Simulation summary

Q: What does SevenNet-l3i5+D3(BJ) (machine-learned potential) give for a P dopant on a S site (next to 2 In and 1 Sc) in ScInS₃ (Cc) (1/18 substitution)?
A: The substitution energy E_sub is 2.13 eV.

Q: What does r²SCAN give for Ni₈Sb (I4/mmm)?
A: The volume scaling exponent of the magnetic moment is 1.45 and the incompressibility K is 200 GPa.

Q: What does G0W0@r2SCAN give for Zr₃GeO₈ (I-42m) (start: r²SCAN)?
A: The lowest direct Eg^QP (G0W0 from r2SCAN) is 6.36 eV and the direct QP gap minus fundamental QP gap (G_0W_0 from r2SCAN) is 0.21 eV.

Task: estimate the r2SCAN+rVV10 with HSE06 band edges result for a Sr dopant on a Ba site in rocksalt BaSe (Fm-3m) (in the growth environment that most promotes this defect).
Answer: formation energy E_f of the defect with charge +2 for a Fermi level at the top of the valence band 0.76 eV and formation energy E_f of the defect with charge 0 for a Fermi level at the top of the valence band 0.02 eV

Q: What does PET-OMAD-S+D3(BJ) (machine-learned potential) give for In₂Ga₂AlP₅ (Imm2)?
A: The Hill shear modulus is 37.06 GPa, the E_VRH is 96.02 GPa, the Poisson's ratio from the Hill-averaged bulk and shear moduli is 0.295, the Vickers hardness (empirical model) is 5.596 GPa, the isotropic aggregate VP is 5.484 km s⁻¹ and the transverse acoustic velocity vT in polycrystalline form is 2.955 km s⁻¹.

Task: estimate the r²SCAN result for BaSr2Y (P4/mmm).
Answer: product of resistivity and electron mean free path in the ab plane 26.65 10⁻¹⁶ Ω m² and ρ0 × λ (∥ c) 56.63 10⁻¹⁶ Ω m²

Q: What does HSE06 give for CeBeSc2N4 (Cmcm)?
A: The computed energy band gap is 0.91 eV.

Task: estimate the r2SCAN+rVV10 and r2SCAN result for Cd₄TeSe₃ (Pmm2).
Answer: elastic constant C11 75.1 GPa, elastic constant C12 32.4 GPa, elastic constant C13 45.4 GPa, elastic constant C22 74.9 GPa, elastic constant C23 45.4 GPa and elastic constant C33 60.6 GPa

Q: What does r2SCAN+rVV10 give for Rb₂AgYCl₆ (P2₁/c)?
A: The hole effective mass perpendicular to the ab plane is 1.3 m0, the mh* (∥ b) is 2.4 m0 and the mh* along a is 2.5 m0.

Task: estimate the r2SCAN+rVV10 result for CaFe2O4-type BaDy₂S₄ (T = 300 K).
Answer: third- to second-order force ratio F3/F2 in percent at classical thermal displacements 18, four-phonon percentage of the total scattering rate of heat-carrying phonons 4 and coherence contribution to lattice thermal conductivity in percent 5

Task: estimate the r²SCAN result for BaInF6 (P2/c).
Answer: ⟨q_Bader⟩(Ba) 1.77 e, ⟨q_Bader⟩(In) 2.18 e and ⟨q_Bader⟩(F) -0.66 e

Q: What does r²SCAN give for TiCrC (P-62m)?
A: The electric field gradient Vzz at Ti is -1.03 ×10²¹ V/m², the EFG asymmetry parameter η at the Ti site is 0.75, the magnitude of the Ti quadrupole coupling constant is 6.12 MHz, the highest Ti NQR frequency is 1.23 MHz, the electric field gradient Vzz at Cr is 2.83 ×10²¹ V/m² and the EFG asymmetry parameter η at the Cr site is 0.03.

Task: estimate the MS0 result for Hf4Os2Al3In3 (P-3m1) (2 + 2 superlattice).
Answer: average volume per atom 18.0 A^3/atom

Q: What does r2SCAN+rVV10 give for C₃H₅AgOS₂ (P2₁/c)?
A: The computed Eg (monolayer) is 1.97 eV and the computed monolayer direct band gap is 1.98 eV.

Task: estimate the r²SCAN result for RhRuTaO₆ (P4₂nm).
Answer: K0 258 GPa

Q: What does HSE06 give for C at an interstitial site in a-O₀.₆In₀.₄ (mean of the individual site values) (remark: this method failed its lab check; a learned potential made the glass; only 1 of 5 sites gave a value)?
A: The E(-2/0) - E_VBM is 3.31 eV and the E_CBM - E(-2/0) is -1.12 eV.

Task: estimate the r2SCAN+U result for TlBaNpCl₆ (P-31c).
Answer: minimum Np–Cl interatomic distance 2.76 Å, minimum Ba–Cl interatomic distance 3.08 Å and minimum Tl–Cl interatomic distance 3.24 Å

Task: estimate the r²SCAN result for La₂Ge₃Si (Imm2).
Answer: minimum Ge–Si interatomic distance 2.44 Å, minimum Ge–Ge interatomic distance 2.56 Å and minimum La–Ge interatomic distance 3.27 Å

Q: What does r2SCAN + spin-orbit coupling give for electrons in Ba₂CuO₂Cl (R-3m)?
A: The thermoelectric power at 600 K and a carrier density of 1e+18 cm⁻³ is -718 μV K⁻¹, the thermoelectric power at 600 K and a carrier density of 1e+19 cm⁻³ is -520 μV K⁻¹, the thermoelectric power at 600 K and a carrier density of 1e+20 cm⁻³ is -323 μV K⁻¹ and the thermoelectric power at 600 K and a carrier density of 1e+21 cm⁻³ is -134 μV K⁻¹.

Task: estimate the r²SCAN result for Ca₂AuN (Cmcm).
Answer: density of states at the Fermi level 0.076 per eV per atom

Task: estimate the MACE-MPA-0 (machine-learned potential) result for Cu3SbS4 (P-43m).
Answer: E_f -0.23 eV atom⁻¹
In experiments on Cu3SbS4 (I-42m), the formation enthalpy is -248 kJ/mol (powder, 298 K, EMF).

Task: estimate the r²SCAN result for Ag2SiS3 (P21/c).
Answer: temperature derivative of the conduction band minimum energy at room temperature without thermal expansion -0.25 meV/K, ZPR_c at fixed lattice constants -51 meV and fixed-lattice ΔE_CBM(300 K) -107 meV

Task: estimate the r2SCAN+rVV10 shifted to the HSE06 gap result for C₁₈H₈F₆N₂ (P2₁/c).
Answer: refractive index along the b axis at 589 nm 1.79, refractive index at 589 nm for light polarized at 15° to a 1.81 and refractive index (589 nm, 42° from c) 2.13

Q: What does r2SCAN+rVV10 give for Ge₄Se₉ (Pca2₁)?
A: The energy of exfoliation is 12.3 meV/Å^2 and the E_exf (no vdW term) is 2.14 meV/Å^2.

Task: estimate the r²SCAN result for BaAg₂Pd (Cmcm) (under biaxial strain of -0.8% in the (100) plane).
Answer: largest Pd–ligand distance in the first coordination shell 3.326 Å and lattice strain Δd/d0 of the (100) planes 0.602 %

Task: estimate the r²SCAN result for a (110) slab of Y₁₁In₆Ge₄ (I4/mmm) (outermost layer a half layer of Ge, subsurface 2 In).
Answer: electron work function 4.01 eV

Q: What does r²SCAN give for Cd₂InPN₄ (Pmn2₁) (constrained to the Mg₂InPN₄ lattice)?
A: The lowest zone-centre optic mode frequency (negative when imaginary) is 61.72 cm⁻¹.

Task: estimate the r2SCAN+rVV10 result for Rb₃CmAt₆ (C2).
Answer: VBM offset between the two spin channels 0.16 eV and width of the fully spin-polarized energy window above the CBM 0.82 eV

Q: What does LDA give for TiMnPd₆ (P4/mmm)?
A: The orbital magnetic moment of the most magnetic element is 0.013 μB, the Poisson's ratio from the Hill-averaged bulk and shear moduli is 0.320, the isotropic aggregate VP is 5.474 km s⁻¹, the transverse acoustic velocity vT in polycrystalline form is 2.815 km s⁻¹ and the θD from elastic constants is 389.8 K.

Q: What does MACE-MPA-0 (machine-learned potential) give for CePt2Zn3 (P6/mmm) (-1% biaxial strain in the (0001) plane)?
A: The average volume per atom is 17.6 A^3/atom.

Task: estimate the r²SCAN result for Na₂OsO₅(O₂) (P2₁).
Answer: effective density of states for holes at room temperature 2.3e+21 cm⁻³, spacing between the uppermost valence band and the next one of like spin 0.00 eV and ΔE to VB top of opposite spin 0.00 eV

Task: estimate the r2SCAN+rVV10 result for AgHg2AlSe4 (I-42m).
Answer: in-plane electron effective mass m*ab 0.071 m0 and electron effective mass along c 0.073 m0